First-principles data

r²SCAN+rVV10 run on orthorhombic EuCuScS3 (Cmcm, orthorhombic) finished: density = 5.15 g cm⁻³, E_coh = 5.21 eV atom⁻¹
derived from perturbation theory for the dielectric response (r²SCAN) run on tetragonal RbInTe2 (I4/mcm, tetragonal) finished: greatest of the three principal refractive indices = 2.82, mean Born dynamical charge on In = 2.68 e
PBE+D3(BJ) run on monoclinic W4S3O5 (Cm, monoclinic), isolated sheet, 2-layer-thick film finished: cleavage energy Ecl = 0.47 J m-2
r²SCAN+D3 run on orthorhombic GdSeS (Cmce, orthorhombic) finished: ΔHf = -1.85 eV atom⁻¹
r²SCAN run on α-zirconium diantimonide finished: density = 7.48 g cm⁻³, decomposition energy ΔEd (compound minus competing phases) = -18 meV per atom, E_coh = 4.23 eV atom⁻¹, DOS at EF = 0.17 per eV per atom
PBE0 run on zinc-blende boron phosphide (F-43m, cubic), +2.4% biaxial (110) strain at constant perpendicular cell length finished: theoretical energy gap = 2.51 eV [experiment: unstrained BP (zinc blende, F-43m): band gap = 2.0 eV]
TPSS run on TaGe2 (P3212), neutral C interstitial, 27-atom cell, Ta-rich (remark: doubtful: it includes the strain energy of another functional's geometry) finished: energy of formation = 3.59 eV
r²SCAN run on CsCl-type tin antimonide finished: average volume per atom = 27.1 A^3/atom [experiment: SnSb (Fm-3m): volume = 28.79 Å³/atom (diffraction)]
at 1064 nm, r²SCAN carried to HSE06's gap by Miller's rule run on monoclinic LiTlHPO3 (C2, monoclinic), wavelength: 1064 finished: largest effective nonlinear optical coefficient d_eff under phase matching at 1064 nm = 2.91 pm/V, NLO FOM d²/n³ (phase-matched, 1064 nm) = 1.43 pm²/V², d_powder(1064 nm) = 2.21 pm/V, largest nonlinear optical coefficient d at 1064 nm with all waves polarised in the same direction = 3.17 pm/V
GGA-PBEsol run on GaBAs2 (P-4m2) finished: wavenumber of the lowest-lying optical phonon at the Brillouin zone centre (negative if imaginary) = 105.0 cm⁻¹, lattice thermal conductivity κL along c at 300 K = 39.48 W/mK
B3PW91 run on AlSb (F-43m), -4.5% biaxial strain in the (001) plane, other dimensions held finished: theoretical smallest direct gap = 3.534 eV [experiment: unstrained AlSb (F-43m): smallest direct gap = 2.39 eV (extrapolated to 0 K)]
r²SCAN+D4 run on trigonal Al2GeSe3Br2 (P-3m1, trigonal) finished: average volume per atom = 27.8 A^3/atom
GGA-PBE run on trigonal LaYO3 (lanthanum yttrium oxide) (P3m1, trigonal), (11-20)-oriented surface, film thickness 5.7 Å finished: surface energy γ = 1.13 J m-2
HSE run on hexagonal NaPt2Se3 (P63mc, hexagonal) finished: ΔHf = -0.73 eV atom⁻¹
r²SCAN run on cubic Na2Pb2O3 (I213, cubic) finished: theoretical energy gap = 1.44 eV
GGA-PBE run on monoclinic YSc3Al2N6 (C2, monoclinic), +2% biaxial (001) strain at constant perpendicular cell length finished: direction-averaged hole mass mh (harmonic mean) = 0.404 m_e, strain energy = 13.24 meV per atom, average in-plane stress (tensile positive) = 9.094 GPa